Within PET-OMAD-S (machine-learned potential), Ti2RuCu (P4mm) is found to have a c44 of 86.09 GPa, a Poisson's ratio ν_H in the Hill approximation of 0.306, a polycrystalline longitudinal sound velocity of 5.720 km/s, an isotropic aggregate V_S of 3.024 km/s and a θ_D from the mean sound velocity of 417.1 K.
NbBe2B2 (I4/mmm) was studied in PBEsol, quasi-harmonic to first order, where its average linear thermal expansion coefficient at 300 K (PBEsol) equals 7.0 ×10⁻⁶ K⁻¹, its average α_L (PBEsol, 300–1000 K) equals 9.4 ×10⁻⁶ K⁻¹ and its thermodynamic Gruneisen parameter γ_th from PBEsol at T = 300 K equals 1.42.
Within CHGNet 0.3.0+D3(BJ) (machine-learned potential), a 2D sheet of BiSbSe3 (Cm) (1L) is found to have a cleavage energy E_cl of 0.5 J/m^2.
Within DFT-PBEsol, TiNb2 (P-3m1) is found to have a c13 of 122.8 GPa, a c33 of 232.9 GPa, a c44 of 46.28 GPa, an unscreened plasma energy averaged over polarisation directions of 5.142 eV, an in-plane Drude plasma frequency of 4.725 eV and an intraband plasma energy for polarisation parallel to the c axis of 5.887 eV.
otavite (cadmium carbonate) was studied in PET-OMAD-S (machine-learned potential), where its c44 equals 35.91 GPa, its maximum phonon frequency at Γ (simulation cell) equals 1378 cm⁻¹, its Poisson's ratio ν_H in the Hill approximation equals 0.341, its polycrystalline longitudinal sound velocity equals 5.431 km/s, its isotropic aggregate V_S equals 2.667 km/s and its θ_D from the mean sound velocity equals 395.8 K.
cubic scandium mononitride was studied in DFT-HSE06, where its E_form equals -2.1 eV/atom. In experiments on it, the formation enthalpy is -75 kcal/mol (298 K).
double perovskite Ba2YBiO6 was studied in DFT-r2SCAN, where its cell volume per atom equals 16 Å³/atom. In experiments on it, the volume is 15.73 Å³/atom (diffraction).
Within rev-vdW-DF2, HfZr3C4 (Pm-3m) (remark: doubtful: it includes the strain energy of another functional's geometry) is found to have a mixing energy relative to ZrC and HfC in the Fm-3m structure of 5.169 meV atom⁻¹.
Within r2SCAN+rVV10, PbV2O6 (lead metavanadate) (C2/c) is found to have an E_form of -2.3 eV/atom. Measurements on PbV2O6 (Pnma) find a formation enthalpy of -1842 kJ/mol (room-temperature solution calorimetry).
Within DFT-PBEsol, Pd (palladium) is found to have a lattice parameter a of 3.875 angstrom, a mass density of 12.15 g/cm³, a mean nearest-neighbour (NN) spacing of 2.740 angstrom, a distance from palladium to the closest atom in its first coordination shell of 2.740 angstrom and a d_max from Pd to its first coordination shell of 2.740 angstrom. Experiment gives it a = 3.89 Å (fcc) and a density of 12.02 g/cm³ (wrought metal).
Within DFT-PBEsol, ZrVN (P4/nmm) is found to have a cell volume per atom of 12 Å³/atom.
Within DFT-PBEsol, LuGaO3 (P6_3/mmc) (uniaxial strain ∥ [1-100]: -3.6%) is found to have a min. optical phonon freq. at Γ (imag. as negative) of 70.54 cm⁻¹.
Within rigid-ion Morse (force field), BaCaTi2O6 (P4/mmm) (-0.8% biaxial strain in the (110) plane) is found to have a cell volume per atom of 12 Å³/atom.
Within DFT (LDA), Ta6SnSb (Pm-3) is found to have a DOS within ~0.4 eV of E_F of 0.849 states/eV per atom and a maximum phonon frequency at Γ (simulation cell) of 197.4 cm⁻¹.
ZrTaSi2 (R-3m) was studied in SevenNet-0 (machine-learned potential) (remark: doubtful: it relaxed to a cell whose proportions differ from the given one's by over 8%), where its min. optical phonon freq. at Γ (imag. as negative) equals 149.3 cm⁻¹.
Within DFT-PBEsol, CaMg4Pb2Ge (P4/mmm) is found to have a lowest zone-centre optical mode frequency of 36 cm⁻¹, a maximum zone-center phonon frequency without the nonanalytic correction of 251 cm⁻¹ and a vibrational frequency of calcium moving in phase with its own copies of 91 cm⁻¹.
MgAgP2 (P-6m2) (pressurized to 6 GPa) was studied in DFT (LDA), where its cell volume per atom equals 18 Å³/atom.
Mg(OH)Cl (P63mc) was studied in DFT-PBE, where its mass density equals 2.38 g/cm³, its energy above the lowest-energy combination of other phases equals -18 meV atom⁻¹ and its cohesion energy equals 3.89 eV/atom.
Nb4Sn2CH (P-3m1) was studied in DFT-r2SCAN, where its E_form equals -0.3 eV/atom.
Ni2CuBe (Fm-3m) was studied in DFT-r2SCAN, where its E_form equals -0.1 eV/atom.
IrO2 (P42/mnm) (+1.2% biaxial strain in the (001) plane) was studied in MACE-MPA-0 (machine-learned potential), where its cell volume per atom equals 11 Å³/atom. Experiment gives unstrained IrO2 (P42/mnm) a volume of 10.68 Å³/atom (diffraction).
Within PBE against the same structure, Y2Pd6B (P4/mmm) (compare: structure) is found to have a PBE energy relative to the lower-energy structure reported in the trial of 44 meV atom⁻¹.
Within DFT-r2SCAN, CaFe2Al2 (I4/mmm) is found to have a largest site-resolved magnetic moment of 2.47 Bohr magnetons, a volume magnetization μ_0M of 0.00 T, a magnitude of the spin polarization at the Fermi level of 0.0 % and an energy change from FM to the most stable non-FM ordering of -99.7 meV per magnetic atom.
Cs4Al6O11 (R-3m) was studied in DFT-r2SCAN, where its cell volume per atom equals 18 Å³/atom.
Within PET-MAD-S 1.6 (machine-learned potential), Nb4Al2CN (P-3m1) is found to have a bulk modulus K of 179 GPa.
Within r2SCAN+rVV10, Li2TeO3 (lithium tellurite) (C2/c) is found to have a cell volume per atom of 13 Å³/atom. In experiments on Li2TeO3 (C2/m), the volume is 27.53 Å³/atom (diffraction).
HfTaVC2 (R3m) (lattice parameters set to TiTaVC2 values) was studied in DFT-r2SCAN, where its DOS within ~0.2 eV of E_F equals 0.338 states/eV per atom, its unscreened plasma energy averaged over polarisation directions equals 2.678 eV, its in-plane Drude plasma frequency equals 2.779 eV, its intraband plasma energy for polarisation parallel to the c axis equals 2.464 eV, its (ρλ)_avg over directions equals 20.50 10⁻¹⁶ Ω m² and its ρ_0λ within the basal plane equals 18.47 10⁻¹⁶ Ω m².
Within PBE+D3, zinc-blende GaP (F-43m) (at 2 GPa) (remark: doubtful) is found to have a hole conductivity effective mass (directional harmonic mean) of 0.215 m₀. When GaP (F-43m) at ambient pressure is measured, the hole mass is 0.6 m_e (single value).
Within DFT-r2SCAN, LuN (lutetium mononitride) (Fm-3m) is found to have a mass density of 11.81 g/cm³ and a cohesion energy of 6.63 eV/atom. In the lab, it shows a density of 11.6 g/cm³.
A 2D sheet of In3GaSe3S (Pm) (1L) was studied in r2SCAN+rVV10, where its cleavage energy E_cl equals 0.2 J/m^2.
A (0001) film of Ag (about 7 Å thick, with In for the outermost Ag) was studied in DFT-PBE, where its mean nearest-neighbour (NN) spacing equals 2.917 angstrom, its vertical distance between the top and bottom atoms equals 5.277 angstrom and its nearest-neighbour distance from a substitution site to the rest of the slab equals 3.130 angstrom.
BaSnS2 (P2_1/c) was studied in r2SCAN+rVV10, where its mass density equals 4.62 g/cm³, its energy above the lowest-energy combination of other phases equals -15 meV atom⁻¹ and its cohesion energy equals 4.49 eV/atom. Experiment gives it a density of 4.65 g/cm³ (monoclinic, calculated from X-ray cell).